Calculated properties

formula, space group, system, experiment, functional, remark, result
hafnium trisulphide, No. 11, -1.5% uniaxial strain along [100], "HfS3 (monoclinic ZrSe3-type, P21/m): a = 5.114, b = 3.608, c = 8.974 Å (powder XRD, on the paper's own axes); unstrained HfS3 (P21/m): density 5.7 g/cm³", HSE06+D3, -, unit-cell edge length a 5.002 angstrom; length of lattice vector b 3.584 angstrom; unit-cell parameter c 9.142 angstrom; density 5.604 g cm⁻³; mean nearest-neighbor separation 2.314 angstrom; minimum first-shell distance around S 2.055 angstrom
Sc6MoO12, No. 148, "hydrogen interstitial defect (H(i)), in the growth that favours it most", -, r2SCAN with HSE06 band edges, further charges may be stable, formation energy at the VBM for charge state +1 -2.10 eV
HfZrBiAs, P-6m2, -, -, r2SCAN meta-GGA, -, computed energy gap 0.00 eV
BiAlS3, No. 14, CB electrons, -, r2SCAN + SOC, -, thermopower S with 1e+18 carriers/cm³ at 600 K -720 μV K⁻¹; thermopower S with 1e+19 carriers/cm³ at 600 K -522 μV K⁻¹; thermopower S with 1e+20 carriers/cm³ at 600 K -324 μV K⁻¹; thermopower S with 1e+21 carriers/cm³ at 600 K -126 μV K⁻¹